When monoclinic Sc2Ru4Ga3 [C2/m, No. 12] is calculated with r2SCAN, the mean ε2 over 800–2500 nm (interband only, no Drude term) is 35.
When Si4C3Ge [Pmm2] (-1% biaxial strain in the (001) plane) is calculated with PET-MAD-S 1.6 (machine-learned potential), the strain energy is 2.457 meV per atom and the avg. in-plane stress (+ = tension) is -3.260 GPa.
We ran r²SCAN with spin–orbit coupling on holes in rhombohedral LaOF [R-3m] and found that its Seebeck coefficient α for a doping density of 1e+18/cm³ at 300 K is 702 μV K⁻¹, its Seebeck coefficient α for a doping density of 1e+19/cm³ at 300 K is 504 μV K⁻¹, its Seebeck coefficient α for a doping density of 1e+20/cm³ at 300 K is 305 μV K⁻¹ and its Seebeck coefficient α for a doping density of 1e+21/cm³ at 300 K is 112 μV K⁻¹.
When a (1 1 0) slab of cubic IrAl2 [Fm-3m, No. 225] is calculated with r2SCAN, the work function φ is 4.54 eV.
When rhombohedral CaAl2Sb2 [R-3m, No. 166] is calculated with PET-OMAD-S (machine-learned potential), the bulk modulus K is 48 GPa.
When the (100) surface of HgPo [Fm-3m] is calculated with r2SCAN, the γ_surf is 0.21 J m-2.
We ran r²SCAN with HSE06 band edges on Al_Mg in chalcopyrite magnesium silicon arsenide [I-42d, No. 122] (optimal growth conditions for forming the defect) (remark: further charges may be stable) and found that its defect formation energy at mid-gap is 0.50 eV.
When a (010)-oriented slab of AuAsTe (thickness t ≈ 8 Å (ordered-cell indices), P substitution at the outermost As sites) is calculated with HSE06, the work function φ is 4.90 eV.
When rhombohedral Bi2Sb2Te3Se3 [R3m, No. 160] is calculated with r²SCAN+rVV10 and r²SCAN, the electron–LO-phonon coupling constant α_e is 0.358, the electron-polaron binding energy E_b is 6.2 meV, the electron polaron mass is 0.19 m_e, the hole Fröhlich coupling constant is 0.484, the polaron binding energy for holes is 8.5 meV and the polaron mass for holes is 0.34 m_e.
When tetragonal Y2ScAs2 [P4/mbm, No. 127] is calculated with r2SCAN, the V/N is 22.8 A^3/atom.
We ran r2SCAN on tetragonal Y2Sc2Sn2O [I4/mmm, No. 139] and found that its V_zz at the Y nucleus is 1.94 ×10²¹ V/m², its Y quadrupolar asymmetry parameter η_Q is 0.00, its V_zz at the Sc nucleus is -2.61 ×10²¹ V/m², its Sc quadrupolar asymmetry parameter η_Q is 0.24, its unsigned quadrupole coupling constant (QCC) of Sc is 13.9 MHz and its max. NQR freq. (Sc) is 2.96 MHz.
When diamond (carbon) (ε = +2.4% along [111], all other strain components zero) is calculated with LDA, the lowest zone-centre optic mode frequency (negative when imaginary) is 1246 cm^-1, the one-third of the trace of the high-frequency dielectric tensor is 5.814, the long-wavelength index of refraction (isotropic average) is 2.411 and the double refraction (n_e − n_o) is 0.060. Measurements on unstrained C (diamond, Fd-3m) find an electronic permittivity of 5.67 (square of refractive index, labelled sodium D line) and a refractive index of 2.4 (optical). Measurements on unstrained C (graphite, P63/mmc) find a size of the birefringence of 0.5 (single crystal).
We ran r2SCAN on Ti6NiRh5 [Immm] and found that its magnetization M is 0.00 μB/atom.
When tetragonal NbPd12Ga3 [P4/mmm, No. 123] is calculated with r2SCAN, the orbital-resolved DOS at E_F for Nb 4d (eV⁻¹ per Nb atom) is 0.51, the orbital-resolved DOS at E_F for Pd 4d (eV⁻¹ per Pd atom) is 0.53, the orbital-resolved DOS at E_F for Ga 4s (eV⁻¹ per Ga atom) is 0.14 and the orbital-resolved DOS at E_F for Ga 4p (eV⁻¹ per Ga atom) is 0.18.
We ran GFN1-xTB (tight binding) on orthorhombic TiS3 (titanium trisulfide) [Cmcm, No. 63] (+0.75% equibiaxial strain in (010)) (remark: doubtful: it relaxed to a cell whose proportions differ from the given one's by over 8%; without LO-TO splitting) and found that its highest optical phonon frequency at Γ is 494 cm^-1. When unstrained TiS3 (type B, P21/m) is measured, the highest zone-centre phonon is 559 cm⁻¹ (Ag diatomic stretching mode, Raman scattering).
We ran r2SCAN on tetragonal Ni6SbSe2 [I4mm, No. 107] and found that its 3d orbital population per Ni atom (occupied states) is 8.9, its band center ε_3d − E_F of occupied Ni states is -2.04 eV, its 5s orbital population per Sb atom (occupied states) is 1.6, its band center ε_5s − E_F of occupied Sb states is -11.34 eV, its 5p orbital population per Sb atom (occupied states) is 3.6 and its band center ε_5p − E_F of occupied Sb states is -5.54 eV.
When the (010) surface of V5Si [Cmmm] (ending in VSi over V and, on the other side, ending in V over V and V) is calculated with r2SCAN, the mean surface energy γ is 2.26 J m-2 and the average isotropic surface stress (positive = tensile) is 2.1 N/m.
When Rb2CoRh2S4 [Fmmm] is calculated with r2SCAN, the a-axis hole effective mass is 1.4 m_e, the effective hole mass parallel to b is 2.0 m_e and the m_h* along c is 2.0 m_e.
We ran HSE06 on Si_O in La2Si2O7 glass (remark: this method missed its lab check; a learned potential made the glass) and found that its site-to-site standard deviation of the vertical transition level (+1 → +2) relative to the valence band maximum is 0.67 eV, its site-to-site standard deviation of the vertical transition level (+1 → 0) relative to the valence band maximum is 0.40 eV, its site-to-site standard deviation of the vertical transition level (0 → +1) relative to the valence band maximum is 0.17 eV, its site-to-site standard deviation of the vertical transition level (-1 → 0) relative to the valence band maximum is 0.59 eV, its site-to-site standard deviation of the vertical transition level (-1 → -2) relative to the valence band maximum is 0.42 eV and its site-to-site standard deviation of the vertical transition level (-2 → -1) relative to the valence band maximum is 0.47 eV.
When rhombohedral SrNiZn2 [R-3m, No. 166] is calculated with r2SCAN, the interband imaginary permittivity ε″ at 3 eV is 5.4 and the interband imaginary permittivity ε″ at 5 eV is 5.2.
We ran PET-OMAD-S (machine-learned potential) on orthorhombic VMoRu6 [Amm2, No. 38] and found that its V/N is 13.5 A^3/atom.
When trigonal PbCdSe2 [P3m1, No. 156] (under 4 GPa pressure) is calculated with r2SCAN, the V/N is 30.7 A^3/atom.
When rock salt yttrium nitride is calculated with TM, the theoretical minimum direct energy gap is 0.616 eV. In experiments on it, the smallest direct gap is 1.45 eV (powder, optical absorption edge).
When tetragonal LaGdIn6 [P4/mmm, No. 123] is calculated with r2SCAN, the magnetization M is 0.00 μB/atom.